Calculated properties

Formula	Space group	Case	Method	Remark	Computed E_g [eV]	measured
C3NbTaTi	I4mm, No. 107	-	optB86b-vdW	-	0.00	-
KOH·4H2O	I41md	no spin	r²SCAN+rVV10	-	5.43	-
marcasite FeS2	Pnnm	+3% uniaxial strain along [001]	GW (G₀W₀@PBE)	-	0.64	-
AlSnSbO6	P312	-	HSE06	-	3.64	-
CsFrSe2	P-62m, No. 189	-	HSE06	-	1.89	-
Cd3SSe5Sn3	P3m1, No. 156	-	LAK	-	0.66	-
Sr3N2(CN2)2	P-1	-	r²SCANh	-	2.21	-
KNbSe3	R3m, No. 160	-	r²SCAN	-	0.33	-
K3NCl6	P3	-	HSE06	-	3.83	-
LaAcMo2N6	Pm	-	r²SCAN+D4	-	1.05	-
S3SrTa	Pma2, No. 28	-	r²SCAN+rVV10	-	0.00	-
BiS2SbSe	R3m, No. 160	-	HSE06	-	1.12	-
CsCl-type CdHo	-	-	r²SCAN	4f levels left out	0.00	-
silicon(IV) oxide	I-42d, No. 122	-	HSE06	-	7.83	SiO2 (α-quartz, P3121): band gap 8.9 eV
PbSb2O6-type strontium metaantimonate	P-31m, No. 162	-	an optimally tuned hybrid with spin-orbit coupling	-	6.06	band gap 5.0 eV (powder, optical)
diamond-cubic Ge	Fd-3m	-	B3LYP	-	0.00	-
Zn2HgS2Te	P3m1	-	r²SCAN	-	0.00	-
AgGaSiTe4	I-4, No. 82	-	HSE06	-	0.87	-
Mo2CoNi	Pmmm	-	revPBE	-	0.00	-
SnZnSe2	R3m	-	HSE06@PBE	-	0.61	-
cubic barium difluoride	Fm-3m, No. 225	at 4 GPa	r²SCAN	-	7.60	BaF2 (Fm-3m) at ambient pressure: band gap 10.6 eV
matlockite (lead chloride fluoride)	-	-	DD-RSH-CAM with spin-orbit coupling	-	5.10	band gap 5.2 eV (single crystal, reflection spectroscopy)
Gd2Ir6Be11	R-3m	-	r²SCAN	-	0.00	-
Nowotny–Juza lithium zinc arsenide	-	-	PBEsol+D3	-	0.91	band gap 1.51 eV (300 K, optical absorption edge)